{"compound": "tetragonal Pr5Si3", "space_group": "I4/mcm, no. 140", "system": "(112)-oriented surface", "method": "r2SCAN", "WF [eV]": 2.61}
{"compound": "orthorhombic PbHg2STe2", "space_group": "Imm2, no. 44", "system": "in the PbCd2STe2 lattice", "method": "r2SCAN", "directionally averaged hole effective mass (harmonic mean) [m0]": 0.697}
{"compound": "cubic SrAg5", "space_group": "F-43m, no. 216", "method": "AM05", "remark": "doubtful: it includes the strain energy of another functional's geometry", "enthalpy of formation [eV per atom]": -0.13}
{"compound": "L12 MnNi3", "system": "uniaxial [001] strain of +2%, laterally clamped", "measured": "unstrained MnNi3 (Pm-3m): ordered moment 3.18 μB (powder, for Mn, ordered, W = 0.905, neutron diffraction)", "method": "LDA", "DOS near EF (about ±0.2 eV) [states/eV per atom]": 1.311, "average vF [10⁵ m/s]": 2.150, "degree of spin polarisation around EF [%]": 14.02, "largest local magnetic moment (spin contribution) [μB]": 3.110}
{"compound": "rhombohedral NiAl2GeO6", "space_group": "R3, no. 146", "system": "(2-1-16)-oriented surface", "method": "r²SCAN+U", "surface energy [J m-2]": 1.82}
{"compound": "trigonal Rb3HgPd2F9", "space_group": "P-3m1, no. 164", "method": "r2SCAN", "calculated minimum vertical gap between the valence and conduction bands [eV]": 1.61, "calculated energy gap including spin-orbit interaction [eV]": 1.51}
{"compound": "Ba2AuCuAs2", "space_group": "P-6m2", "system": "at 8 GPa", "method": "HSE03", "calculated band-gap energy [eV]": 0.00}
{"compound": "rhombohedral CrNiF6", "space_group": "R-3, no. 148", "method": "HSE06", "calculated band-gap energy [eV]": 2.31}
{"compound": "triclinic Mn3O4F2", "space_group": "P-1, no. 2", "method": "r²SCAN+U", "shear modulus of elasticity [GPa]": 85.1, "E-modulus [GPa]": 222, "Poisson ratio": 0.30, "density [g/cm^3]": 4.81, "bulk modulus [GPa]": 186, "universal anisotropy": 1.7}
{"compound": "ZrMnCo2Ir2Al2", "space_group": "P-4m2", "method": "r²SCAN + SOC", "magnetic anisotropy energy density [MJ/m³]": 0.78, "MAE [meV per magnetic atom]": 0.18, "magnetic anisotropy field HK [T]": 3.7, "hardness parameter κ": 1.89, "BH_max limit [kJ/m³]": 55, "μ₀M_spin [T]": 0.53}
{"compound": "monoclinic Rb2LaBiS4", "space_group": "P2/m, no. 10", "method": "MGGAC", "directionally averaged hole effective mass (harmonic mean) [m0]": 0.768}
{"compound": "CdGaPS", "space_group": "R3m", "system": "F on S's site", "method": "r²SCAN with HSE06 band edges", "remark": "further charges may be stable", "zero-phonon line (ZPL) for hole capture at q = -1 [eV]": 1.41, "lattice relaxation energy for hole capture by the -1 charge state [eV]": 0.41, "mean phonon energy Eph for capture of a hole by the -1 charge state [meV]": 24, "HR factor S, lower limit (h⁺ capture, charge state -1)": 17.4, "classical hole capture barrier (q = -1) [eV]": 0.60, "luminescence band maximum for radiative capture of a hole by the defect with charge -1 [eV]": 1.00}
{"compound": "hexagonal Zn2TiMoN4", "space_group": "P63mc, no. 186", "method": "r2SCAN", "enthalpy of formation [eV per atom]": -0.70}
{"compound": "rhombohedral CoAuS2", "space_group": "R-3m, no. 166", "method": "r2SCAN", "clamped-ion dielectric permittivity ε(∞)": 13.6, "ionic dielectric constant ε_ion": 0.14, "refraction index": 3.69, "birefringence": 0.053, "optical reflectivity at photon energies below Eg": 0.329, "electronic polarisability [Å³ per formula unit]": 13.0}
{"compound": "orthorhombic Cu2CdGeS4", "measured": "volume 19.85 Å³/atom (diffraction)", "method": "r2SCAN", "volume per atom [Å3/atom]": 19.8}
{"compound": "monoclinic Zr2TiNi2Pd2As4", "space_group": "Pm, no. 6", "method": "r2SCAN", "plasma frequency ωp [eV]": 1.19, "root-mean-square Fermi velocity [×10⁵ m/s]": 2.45, "ρ0 × λ [×10⁻¹⁶ Ω m²]": 92.6, "minimum plasma frequency [eV]": 1.08, "maximum plasma frequency [eV]": 1.35, "product of resistivity and electron mean free path along the most favourable axis [×10⁻¹⁶ Ω m²]": 73.8}
{"compound": "UPt2", "space_group": "Cmcm", "measured": "volume 18.61 Å³/atom (diffraction)", "method": "PBEsol", "volume per atom [Å3/atom]": 18.6}
{"compound": "monoclinic Na2Rh2GeO6", "space_group": "C2/m, no. 12", "method": "r²SCAN shifted to the HSE06 gap", "long-wavelength index of refraction": 2.09, "clamped-ion dielectric permittivity ε(∞)": 4.36, "n(589 nm)": 2.15, "birefringence Δn at long wavelengths": 0.289, "birefringence Δn at 589 nm": 0.326, "Abbe's number": 23}
{"compound": "tetragonal Ba4Np3S10", "space_group": "I4/mmm, no. 139", "method": "r²SCAN+rVV10", "magnitude of ms(Np) with SOC [μB]": 2.68}
{"compound": "trigonal Mg3Pd4Al2", "space_group": "P-3m1, no. 164", "method": "r2SCAN", "DOS near EF (about ±0.2 eV) [states/eV per atom]": 0.350}
{"compound": "tetragonal FeRh2Pt", "space_group": "P4/mmm, no. 123", "method": "r2SCAN", "avg. Bader vol. (Fe) [Å3]": 9.7, "avg. Bader vol. (Rh) [Å3]": 14.5, "avg. Bader vol. (Pt) [Å3]": 16.8}
{"compound": "PbTiO3/YGaO3 on LSAT(001)", "method": "a dielectric-dependent hybrid + SOC", "barrier height for holes going from PbTiO3 to YGaO3 [eV]": 1.60, "calculated band gap of PbTiO3 [eV]": 2.30, "calculated band gap of YGaO3 [eV]": 6.21}
{"compound": "P-3m1 MgAl2C2(0001) on Pn-3m Cu2O(111)", "method": "r²SCAN+rVV10", "ideal work of separation [J m-2]": 2.06, "minimum distance across the interface d_min [Å]": 1.82, "interfacial dipole shift [eV]": -0.932}
{"compound": "monoclinic Ag2Al2SeS3", "space_group": "C2, no. 5", "system": "V_Al defect", "method": "HSE06", "remark": "further charges may be stable", "transition level (0/2-) above Ev [eV]": 1.34, "transition level (0/2-) below Ec [eV]": 1.58, "triple acceptor level (2-/3-) above Ev [eV]": 1.84, "triple acceptor level (2-/3-) below Ec [eV]": 1.07}